DFT results

(0001) corundum-type In2O3 surface, In termination above 3 O, from the bulk band edges; HSE06; valence band maximum below the vacuum level: 7.34 eV; vs experiment: In2O3 (Ia-3): surface ionisation energy = 8.15 eV
orthorhombic NbCuNi6 (space group Cmmm), (001)-plane biaxial strain: -1%; r²SCAN; minimum optical phonon frequency ω_min at the Γ point (imaginary modes negative): 95.82 1/cm
tetragonal Zr2Ga (space group I4/mcm); B3LYP; magnetization M: 0.00 Bohr magnetons per atom
rhombohedral LaAlO3 (space group R-3c), defect pair of hafnium on the aluminum site and an aluminum vacancy; PBE0 (remark: the host may rearrange around Hf_Al–v_Al(+2); the host may rearrange around v_Al(+1); a level of Hf_Al–v_Al may be missing); pair binding energy (Hf_Al^{+} + V_Al^{+} -> (Hf_Al-V_Al)^{2+}, > 0 is attractive): -0.02 eV
tetragonal Be2SnGeP4 (space group I-4); r²SCAN; elastic tensor component C16: 0.3 GPa
CaAu9Al2 (space group I41/amd); r²SCAN; size of the Al NMR quadrupolar coupling CQ: 3.78 MHz; highest Al NQR frequency: 1.02 MHz
tetragonal CoMoO4Cl (space group P4/nmm); r²SCAN+U+rVV10; electron effective mass: 6.70 m0
half-Heusler MgAuSn; r²SCAN; magnesium phonon band centre: 205 1/cm; gold phonon band centre: 86 1/cm; tin phonon band centre: 118 1/cm
Y2AuAs (space group Cmcm); r²SCAN; shear modulus: 29.9 GPa; Young modulus: 80.2 GPa; transverse contraction ratio: 0.34; density ρ: 7.60 g cm⁻³; modulus of hydrostatic compression: 82.8 GPa; universal anisotropy: 4.0
orthorhombic TiW2Ru (space group Immm); optB88-vdW; E_f: -0.19 eV atom⁻¹
Ac2HgIO8 (space group C2/m); HSE06; maximum absolute local magnetic moment on O (atomic-sphere integration): 0.15 μB
Pd8SbSe2 (space group C2/m); r²SCAN; bare intraband plasma frequency ħω_p: 3.15 eV; smallest eigenvalue of the unscreened plasma frequency tensor: 2.74 eV; −ε1/ε2 at 633 nm: 0.39; fraction of incident sunlight absorbed by an opaque specimen: 37 %; T_lum (film thickness 10 nm): 29 %; width of the hyperbolic region: 0.00 eV
CaSb2O6 (10-12) covered by Ca4As2O (001); r²SCAN+rVV10; separation work: 1.57 J/m^2; shortest nearest-neighbor distance across the interface: 2.21 angstrom; potential step due to the interface dipole: -0.77 eV
tetragonal Ta4Ru5Sn (space group P4/mmm); r²SCAN; average atomic basin volume of tantalum from Bader analysis: 13.4 Å3; average atomic basin volume of ruthenium from Bader analysis: 17.9 Å3; average atomic basin volume of tin from Bader analysis: 15.9 Å3
CoGeMoSe6 (space group P1); r²SCAN+rVV10; average volume per atom: 23.1 A^3/atom
SnSe2/PtTeS van der Waals heterostructure; r²SCAN+rVV10 with HSE06 band edges (remark: this method failed a lab check: barrier for holes); valence band discontinuity ΔEv (positive if higher in PtTeS): 0.116 eV
monoclinic InGaAlAs3 (space group Cc); LDA; hole conductivity effective mass (directional harmonic mean): 0.108 m0
CdSnAs2 (100) on a CuAlTe2 (001) substrate, coincidence cell 2; r²SCAN+rVV10 with dielectric-dependent hybrid r²SCAN band edges (remark: not checked against measurements); valence band discontinuity ΔEv (positive if higher in CdSnAs2): -0.18 eV; conduction band discontinuity ΔEc (positive if higher in CdSnAs2): -2.23 eV
PtS2 (0001) on a SrAl4O7 (100) substrate; r²SCAN+rVV10 with HSE06 band edges; valence band discontinuity ΔEv (positive if higher in PtS2): 0.646 eV; conduction band discontinuity ΔEc (positive if higher in PtS2): -3.75 eV
hexagonal HfCrSi (space group P-62m); r²SCAN + SOC; MAE/V: -1.20 MJ/m³; MCA energy: -0.35 meV per magnetic atom; μ₀M_spin: 0.45 T
orthorhombic In2AlP3 (space group Imm2); HSE06; magnetization M: 0.00 Bohr magnetons per atom
tetragonal Ag2InGaTe4 (space group I-42m); PET-OMAD-S (machine-learned potential); modulus of rigidity (Hill average): 17.79 GPa; VRH Young's modulus: 47.21 GPa; elastic stiffness c11: 59.98 GPa; elastic stiffness c12: 38.12 GPa; elastic stiffness c13: 37.62 GPa; elastic stiffness c33: 61.73 GPa
YPtAl3 (space group I4mm); r²SCAN; bare intraband plasma frequency ħω_p: 5.11 eV; position of the lowest plasmon resonance: 15.24 eV; −ε1/ε2 at 633 nm: 0.14; fraction of incident sunlight absorbed by an opaque specimen: 39 %; T_lum (film thickness 10 nm): 24 %; width of the hyperbolic region: 0.00 eV
tetragonal Ti3Pt4Bi2Sb2 (space group I-42m); r²SCAN; εs: 24.1
V3B2 (space group P4/mbm), +0.8% biaxial strain in the (001) plane; GGA-PBEsol; average volume per atom: 9.8 A^3/atom; vs experiment: unstrained V3B2 (P4/mbm): volume = 10.02 Å³/atom (diffraction)
BaO2 (space group C2/c), S on O's site; r²SCAN with HSE06 band edges (remark: further charges may be stable); zero-phonon line energy E_ZPL for capture of an electron by the defect with charge +1: 3.56 eV; relaxation energy for electron capture in charge state +1: 1.16 eV; mean phonon energy of the q → q − 1 electron-capture transition with q = +1: 71 meV; configuration-coordinate crossing-point barrier for electron capture by the +1 charge state: 1.25 eV; luminescence band maximum for radiative capture of an electron by the defect with charge +1: 2.41 eV; 300 K emission peak width (FWHM) for capture of a CBM electron by the +1 charge state: 0.72 eV
rhombohedral Na2Mg3Cl8 (space group R-3m); r²SCAN; average atomic basin volume of sodium from Bader analysis: 9.7 Å3; average atomic basin volume of magnesium from Bader analysis: 5.5 Å3; average atomic basin volume of chlorine from Bader analysis: 32.3 Å3
orthorhombic La2FeC4 (space group Ibam); r²SCAN; ħω_p: 1.88 eV; square root of the mean-square Fermi velocity: 2.32 ×10⁵ m/s; ρλ: 34.0 ×10⁻¹⁶ Ω m²; ωp,min: 1.10 eV; Drude plasma energy (maximum over directions): 2.73 eV; ρ0λ along the best axis: 17.5 ×10⁻¹⁶ Ω m²
double-layer ZrGeTe4; r²SCAN+rVV10 (remark: this method failed a lab check: work of separation); interfacial work of separation: 0.356 J/m^2
tetragonal AgAuZnCl4 (space group I-4); GGA-PBEsol; density ρ: 4.631 g cm⁻³; mean nearest-neighbour distance: 2.344 angstrom; a: 5.969 angstrom; c-axis length: 10.31 angstrom; mean separation ⟨d⟩ between silver and its 4 closest neighbors: 2.543 angstrom; mean separation ⟨d⟩ between gold and its 4 closest neighbors: 2.532 angstrom
(010) monoclinic Mg2Cd2STe3 surface (space group Cm), thickness t = 4.4 Å; HISS; valence band maximum below the vacuum level: 6.63 eV
a-B0.46N0.16H0.38 (mass density 1.966 g cm⁻³); r²SCAN+rVV10 (remark: a learned potential made the glass); hydrostatic pressure: 8.6 GPa